First-principles data

According to LDA, NaCl-type ScAs has a V/N of 19 Å³ per atom. As measured, it has a volume of 20.39 Å³/atom (diffraction).
At the PET-OMat-S (machine-learned potential) level, platinum palladium nickel silicide (PtPd3Ni2Si3) (Amm2, orthorhombic) shows a ΔEf of -0.7 eV/atom.
According to r2SCAN, TlCl (P63/mmc) has a net magnetic moment μ of 0.0 μ_B/atom.
At the G0W0 with spin-orbit coupling level, Na4MoO5 (I4) shows a theoretical electronic band gap of 5.4 eV.